First-principles data

Within r2SCAN, P substituting for Si at the TiSi(010)/Si(110) interface (1.59×10¹⁴ per cm²) (remark: the contact is strongly strained; an idealized interface; this method failed its lab check) is found to have a segregation energy (from the interior of Si) of -1.07 eV, a segregation energy (from the interior of TiSi) of -0.12 eV and a partition energy (inside TiSi less inside Si) of -0.94 eV.

Cu3Be2O5 (No. 131) was studied in r2SCAN+U, where its largest altermagnetic splitting equals 1.15 eV, its mean altermagnetic splitting equals 0.422 eV and its lead of the best altermagnetic order over the best other equals 0.1 meV per magnetic atom.

Within r2SCAN, a (100)-oriented Gd2S3-type scandium oxide surface is found to have a surface ionization energy of 6.9 eV.

SrCa2MoN4 (No. 61) was studied in r2SCAN, where its nearest neighbours (Mo–N) equals 1.85 Å, its nearest neighbours (Ca–N) equals 2.36 Å and its nearest neighbours (Sr–N) equals 2.57 Å.

Within r2SCAN+SOC, KCuO (No. 139) (remark: The undoped crystal's own electrons and holes change the coefficient by 10 μV/K or more up to 10¹⁸ per cm³ at 900 K, and the second set's often at heavier doping and lower temperature too. Those values hang on the gap, and on giving electrons and holes the same relaxation time. r2SCAN usually makes a gap too narrow; The holes are so heavy that they may hop rather than move in bands, which the calculation assumes) is found to have a undoped Seebeck coefficient (a, 900 K) of -963 μV/K and a undoped Seebeck coefficient (c, 900 K) of -287 μV/K.

The (001) surface of La2MgIn8 (P4/mmm) was studied in r2SCAN, where its work function equals 3.7 eV.

In2Ga3P2As3 (Imm2) (+2% biaxial strain in the (001) plane) was studied in HSE06, where its lowest optical phonon at the zone centre (negative if imaginary) equals 54.06 cm⁻¹.

Within r2SCAN and r2SCAN+rVV10, SrYAgTeSe2 (No. 63) is found to have a highest polar longitudinal frequency of 211 cm-1.

Within r2SCAN+rVV10, C15H6F4Hg2N2O (No. 4) is found to have a nearest neighbours (C–H) of 1.08 Å, a nearest neighbours (C–N) of 1.16 Å, a nearest neighbours (C–O) of 1.22 Å, a nearest neighbours (C–F) of 1.33 Å, a nearest neighbours (C–C) of 1.38 Å and a nearest neighbours (Hg–C) of 2.05 Å.

AgCrP2S6 (silver chromium thiophosphate) (No. 13) was studied in MS0 (remark: not the ground state), where its largest spin moment on one atom equals 2.900 μB.

Within HSE06, Br migration by the interstitial mechanism in InGaAs2 (ordered zinc-blende, charge +1) (remark: not checked against measurements) is found to have a migration barrier (within the (0 0 1) plane) of 1.24 eV.

Within r2SCAN, high-temperature tetragonal niobium oxyphosphate (on the lattice of NbAsO5) is found to have a theoretical smallest direct gap of 3.713 eV.

Within r2SCAN, epsilon-cobalt (No. 213) is found to have a states at the Fermi level per eV per atom of its element (Co 3d) of 0.63.

Within HSE06, an O vacancy in BaSr3Ti4O12 (No. 123) (site 2h at 0.5 0.5 0.25) (remark: further charges may be stable; By its imaginary polar vibration the perfect crystal would distort at 0 K, and these numbers are for the undistorted form) is found to have a transition level above valence band (+2/+1) of 3.29 eV, a transition level below conduction band (+2/+1) of 0.00 eV, a transition level above valence band (+1/0) of 3.29 eV and a transition level below conduction band (+1/0) of 0.00 eV.

Within r2SCAN, TaFeIrAl (No. 216) is found to have an elastic constant (C11) of 311 GPa, an elastic constant (C12) of 183 GPa and an elastic constant (C44) of 129 GPa.

Within r2SCAN, La2HfFe9 (No. 166) is found to have a states at the Fermi level of 0.77 per eV per atom.

Within r2SCAN, Hf2TiNiPd3As4 (No. 6) is found to have a field gradient Vzz (Ti) of -1.89 ×10²¹ V/m², a field gradient's asymmetry (Ti) of 0.36, a quadrupole coupling size (Ti) of 11.3 MHz, a highest NQR line (Ti) of 2.38 MHz, a field gradient Vzz (Ni) of 3.54 ×10²¹ V/m² and a field gradient's asymmetry (Ni) of 0.17.

Within r2SCAN, Ba2Pd4CuGe3 (No. 115) is found to have an electrons per atom (filled shells, Ba 5p) of 6.0, a band centre from the Fermi level (filled shells, Ba 5p) of -13.23 eV, an electrons per atom (filled shells, Pd 4d) of 9.4, a band centre from the Fermi level (filled shells, Pd 4d) of -3.25 eV, an electrons per atom (filled shells, Cu 3d) of 9.8 and a band centre from the Fermi level (filled shells, Cu 3d) of -2.36 eV.

Within r2SCAN, Tb12Re5C15 (P-62m) is found to have a states at the Fermi level of 0.26 per eV per atom.

CaThI6 (No. 12) was studied in rVV10, where its theoretical band gap equals 2.5 eV.

MgAu2HfS4 (No. 15) was studied in HSEsol (remark: without LO-TO splitting), where its highest zone-center phonon frequency equals 441 cm⁻¹.

BaAg2TiSe3S (No. 1) was studied in r2SCAN+SOC (remark: The undoped crystal's own electrons and holes change the coefficient by 10 μV/K or more up to 10¹⁸ per cm³ at 900 K, and the second set's often at heavier doping and lower temperature too. Those values hang on the gap, and on giving electrons and holes the same relaxation time. r2SCAN usually makes a gap too narrow. HSE06 gives these bands a gap of 1.33 eV), where its undoped Seebeck coefficient with scattering by density of states (600 K) equals 625 μV/K and its undoped Seebeck coefficient with scattering by density of states (900 K) equals 428 μV/K.

V2MoCr3 (No. 65) was studied in r2SCAN, where its states at the Fermi level equals 0.71 per eV per atom.

Li6TeS2 (No. 139) was studied in r2SCAN, where its volume equals 18 Å³ per atom.

GaN/In0.25Ga0.75N on GaN(0001) was studied in HSE06+SOC (remark: this method failed a lab check: barrier for holes), where its hole barrier from the first layer into the second equals -0.267 eV.

InGaAsP (R3m) was studied in r2SCAN+rVV10, where its hole mass (in the ab plane) equals 0.26 m_e and its hole mass (along c) equals 1.3 m_e.

Within BEEF-vdW, orthorhombic perovskite silver niobate (No. 57) is found to have a volume of 13 Å³ per atom. Measurements on AgNbO3 (Pbcm) find a volume of 12.15 Å³/atom (292 K, diffraction).

La2Cu6P5 (No. 139) was studied in r2SCAN, where its absorption of a small sphere in water (400 to 700 nm) equals 17 μm²/μm³ and its absorption of a small sphere in water (700 to 1350 nm) equals 8.9 μm²/μm³.

Within HSE06, Ca2Mn2Si4O11(OH)4·2H2O (C2) is found to have a theoretical band gap of 3.2 eV.

α-ZnAl2S4(110) grown on pyrochlore calcium pyroniobate (110) was studied in r2SCAN+rVV10 with HSE06 band edges, where its valence offset (film less substrate) equals 0.03 eV and its conduction offset (film less substrate) equals 0.52 eV.

Interstitial Ba in BaAl4S7 (Pmn21) was studied in r2SCAN with HSE06 band edges (remark: further charges may be stable), where its emission width at 300 K (hole capture at charge +1) equals 0.32 eV.

Within r2SCAN, Ba2BiVO6 (No. 36) (remark: signs depend on the cell's orientation) is found to have an ions' part of the Pockels coefficient (r13) of 1.65 pm/V, an ions' part of the Pockels coefficient (r42) of 1.59 pm/V, an ions' part of the Pockels coefficient (r23) of 1.16 pm/V, an ions' part of the Pockels coefficient (r51) of 0.72 pm/V and an ions' part of the Pockels coefficient (r33) of 0.56 pm/V.